DFT results

With PBEsol, we obtain for WMoCuAl5 [P4/mmm, tetragonal] a formation enthalpy of -0.2 eV per atom.

With LDA, we obtain for LiTlGe [F-43m, cubic] a formation enthalpy of -0.1 eV per atom.

With r2SCAN+rVV10, we obtain for NiMn2P3O9F3 [P212121, orthorhombic] a ρ_calc of 3.62 g/cm3, a decomposition energy ΔEd (compound minus competing phases) of 37 meV per atom and a cohesive energy of 5.17 eV per atom.

Calculations on Hg4Se3S [P-43m, cubic] with r2SCAN (remark: doubtful: it includes the strain energy of another functional's geometry) yield a ΔE_mix vs. F-43m HgS and F-43m HgSe of 3.524 meV per atom.

Calculations on Li3AuS2 [R-3c, rhombohedral] with r2SCAN+rVV10 yield a ρ_calc of 4.58 g/cm3 and a cohesive energy of 3.57 eV per atom.

With PET-MAD-S 1.6 (machine-learned potential), we obtain for GaAl2BN4 [I-42m, tetragonal] a formation enthalpy of -1.2 eV per atom.

Calculations on KAlO2 [Fd-3m] with PBEsol yield a calculated direct gap Eg,dir of 2.921 eV.

Calculations on WAlSi [P3212, trigonal] with r2SCAN yield a net magnetization of 0.0 Bohr magnetons per atom.

Calculations on stishovite (silica) (P = 8 GPa) with BKS (force field) yield a cell volume per atom of 7 Å³ per atom. When SiO2 (P42/mnm) at ambient pressure is measured, the volume is 7.77 Å³/atom (300 K, diffraction).

Calculations on SrCaNi2P2 [P63/mmc] with r2SCAN yield a room-temperature resistivity of 18 micro-ohm cm.

Calculations on PdCu2Sn [P-6m2, hexagonal] with r2SCAN yield a formation enthalpy of 0.1 eV per atom.

With r2SCAN+rVV10, we obtain for Ag2CO3 [P21/m] a net magnetization of 0.0 Bohr magnetons per atom.